DFT results

orthorhombic CoTe2 in Pnnm by r²SCAN => elastic constant (C44) 40.1 GPa, elastic constant (C55) 36.7 GPa, elastic constant (C66) 51.4 GPa
Fe4SrAs12 skutterudite by r²SCAN => mean Bader basin volume (Sr) 16.5 Å³, mean Bader basin volume (Fe) 11.3 Å³, mean Bader basin volume (As) 19.0 Å³
SnGa7Cu16B8PS31 in P1 by r²SCANh => theoretical band gap with spin-orbit coupling 1.41 eV, density 4.32 g/cm³, energy above competing phases 36 meV/atom
Ga3O3(AsO4) in R3m by r²SCAN => strongest infrared line 558 cm-1, strongest infrared line's intensity 1613 km/mol, total infrared intensity 7121 km/mol, highest polar longitudinal frequency 1007 cm-1
L21 AlCu2Ti, +1.5% strain applied along the [110] axis by HISS => lowest optical phonon at the zone centre (negative if imaginary) 145.4 cm⁻¹
cubic FeRh(110)/cubic MgAl2O4(110) interface by r²SCAN+rVV10 with HSE06 band edges (remark: this method failed a lab check: a barrier's change between two metals on one substrate) => electron barrier 3.38 eV, hole barrier 3.89 eV
AgBi2S3Cl in P21/m, (010) surface, 9.9 Å film by HSE06@PBE => theoretical smallest direct gap 2.159 eV
Sc4S in R-3m by r²SCAN => log moment slope with log volume -0.12, hydrostatic bulk modulus 65.3 GPa
RbNiRuBr6 in P312 by HSE06 => theoretical least direct gap 1.95 eV
VCrO2Br2 in Pmm2 by r²SCAN+U+rVV10 shifted to the HSE06 gap => refractive index at long wavelengths 2.11, electronic permittivity 4.45, refractive index at 589 nm 2.20, birefringence at long wavelengths 0.159, birefringence at 589 nm 0.168, onset of direct absorption at 1 per μm 2.93 eV
ZrMnO3 in R3c by HSE06 => theoretical least direct gap 4.60 eV
Pd5CoSi3 in I-4m2 by HSE06 => density of states within about 0.2 eV of the Fermi level 0.201 states/eV per atom
orthorhombic potassium magnesium chloride by r²SCAN+SOC => valence spin splitting 0.00 meV, valence spin splitting coefficient α 0.00 eV Å, conduction spin splitting 0.00 meV, conduction spin splitting coefficient α 0.00 eV Å
sodium hexafluorotitanate in P321 by r²SCAN => mean phonon frequency (Na) 193 cm-1, mean phonon frequency (Ti) 363 cm-1, mean phonon frequency (F) 289 cm-1
Ti2SrAs2O in P4/mmm by r²SCAN => nearest neighbours (Ti–O) 2.01 Å, nearest neighbours (Ti–As) 2.70 Å, nearest neighbours (Sr–As) 3.34 Å
ZnMg2As2(112) in I41/acd by r²SCAN => surface ionization energy 4.39 eV
ZrNp2K3S6 in C2/m by r²SCAN+rVV10 => electrons per atom (filled shells, S 3p) 4.8, band centre from the Fermi level (filled shells, S 3p) -4.04 eV
PtCoFeTa in Pmmm by r²SCAN => shear modulus 131 GPa, Young's modulus 333 GPa, Poisson ratio 0.27, density 15.2 g/cm³, hydrostatic bulk modulus 239 GPa, universal anisotropy index 0.56
Ba2MgZn7 in P-4m2 by r²SCAN => absorption of a small sphere in water (400 to 700 nm) 21 μm²/μm³, absorption of a small sphere in water (700 to 1350 nm) 5.0 μm²/μm³
SnPbS2 in Amm2 by HSE06 => theoretical band gap 1.05 eV; vs experiment: SnPbS2 (Pnma): optical gap = 1.05 eV
zirconium monoarsenide in R3m by HSE06 (remark: doubtful: it includes the strain energy of another functional's geometry) => energy of formation -1.31 eV/atom
AgTlNaCl3 in P21/m by r²SCAN+rVV10 => nearest neighbours (Ag–Cl) 2.54 Å, nearest neighbours (Na–Cl) 2.72 Å, nearest neighbours (Tl–Cl) 3.04 Å
RaK2F4 in I41/amd by r²SCAN => energy of formation -3.37 eV/atom
Rh6FeB3 in Cm by r²SCAN => net moment 0.49 μB/atom; vs experiment: Rh6FeB3 (alloy, P63mc): saturation moment per atom = 0.36 μB (magnetisation measurement)